Computed values

[r²SCAN] benitoite-type KCaP3O9: largest longitudinal piezoelectric stress constant = 0.09 C m⁻², maximum d_33 over all directions = 1.7 pC/N, maximum shear piezoelectric charge constant = 3.5 pC/N, hydrostatic d coefficient magnitude = 0.0 pC/N, maximum g_33 over all directions = 38.0 mV m/N, maximum k_t² = 0.2 %
[r²SCAN and r²SCAN+rVV10] SnS2 (R-3m): electronic part of the relative permittivity (ε_el) = 6.58, phonon contribution to the static permittivity = 6.33, refraction index = 2.57, birefringence Δn = 0.495, reflectivity below the band gap = 0.193, clamped-ion polarisability = 10.8 Å³ per formula unit; vs experiment: SnS2 (CdI2 type, P-3m1): size of the birefringence = 0.69 (single crystal, at 690 nm); SnS2 (P-3m1): electronic permittivity = 7.6 (in the basal plane), refractive index = 2.16 (at 589 nm, least principal value)
[r²SCAN] LiTl3F6 (Fm-3m): vib. free energy (50 K) = 31 meV/atom, vib. free energy (100 K) = 25 meV/atom, vib. free energy (200 K) = 0.0 meV/atom, vib. free energy (298 K) = -34 meV/atom, vib. free energy (600 K) = -183 meV/atom, vib. free energy (1000 K) = -439 meV/atom
[evGW0] MgCdZn2Te4 (I-42m): computed VBM–CBM gap = 2.66 eV
[HSE06] PNO (Cc), biaxial ε_∥ = +3%, (001) plane: average volume per atom = 13.3 Å3/atom
[r²SCAN] CdPtSn2O6 (Cmmm), -1.5% uniaxial strain parallel to [001]: cell length a = 7.516 Å, b-axis lattice constant = 10.39 Å, cell length c = 3.198 Å, crystallographic density D_x = 8.519 g/cm³, average distance from each atom to its closest neighbor = 2.066 Å, shortest center-to-vertex distance in the O coordination polyhedron = 2.003 Å
[r²SCAN+rVV10] BaAgAuSb2 (I-4m2): electron occupation of the 5s subshell per antimony atom = 1.7, DOS-weighted average of E − E_F over occupied Sb 5s states = -10.06 eV, electron occupation of the 5p subshell per antimony atom = 4.0, DOS-weighted average of E − E_F over occupied Sb 5p states = -3.58 eV
[r²SCAN] alpha-quartz SiO2, fluorine–hafnium complex (F(O)–Hf(Si)): pairing energy for F(O)^• + Hf(Si)^× ⇌ (F(O)-Hf(Si))^• (isolated defects minus complex) = 0.95 eV, pairing energy for F(O)′ + Hf(Si)^× ⇌ (F(O)-Hf(Si))′ (isolated defects minus complex) = 0.96 eV
[revTPSS] Sc2OsNi (P4/mmm) (remark: doubtful: it includes the strain energy of another functional's geometry): ΔE_f = -0.43 eV/atom
[HSE06] NiCr5S8 (P2/m): computed single-spin-channel band gap = 2.24 eV
[r²SCAN] (100)-oriented LiSbS surface (P4/nmm): surface energy γ = 0.26 J m-2
[r²SCAN] V4GaGe (P4/mmm): ΔE_f = -0.30 eV/atom
[Boltzmann equation in r²SCAN] CdZnSeS (R3m): coherence fraction κ_C/(κ_P + κ_C) at 300 K from r2SCAN BTE calculations = 1.77 %, κ_ph anisotropy ratio (max/min, 300 K, r2SCAN-BTE) = 1.07, lowest directional κ_L at 300 K (r2SCAN, phonon BTE) = 5.41 W m⁻¹ K⁻¹, mean phonon Γ/ω (r2SCAN, 300 K) = 3.2 %, mean κ_lat at T = 300 K obtained by solving the phonon Boltzmann equation with r2SCAN force constants = 5.53 W m⁻¹ K⁻¹
[DD-RSH-CAM] luzonite Ga3AlAs4 (P-43m), As on Al's site: E_ZPL (hole capture, initial charge 0) = 1.11 eV, Franck–Condon shift for hole capture at charge 0 = 0.14 eV, average vibrational quantum for hole capture by a center of charge 0 = 25 meV, lower limit of the Huang-Rhys parameter for hole capture at q = 0 = 5.9, ΔE_b (classical, nonradiative hole capture, q = 0) = 1.63 eV, photoluminescence peak energy for radiative recombination of a valence-band hole with the defect in charge state 0 = 0.97 eV
[the study of adsorption in the RPA (on RPBE's orbitals and structures)] (111)-oriented Pt2HfSi surface (Cmcm), sites: 2: RPA site-preference energy of CO (top minus best other site) = -0.07 eV
[r²SCAN+U+rVV10] CeCoCl6 (P-1): average volume per atom = 25.6 Å3/atom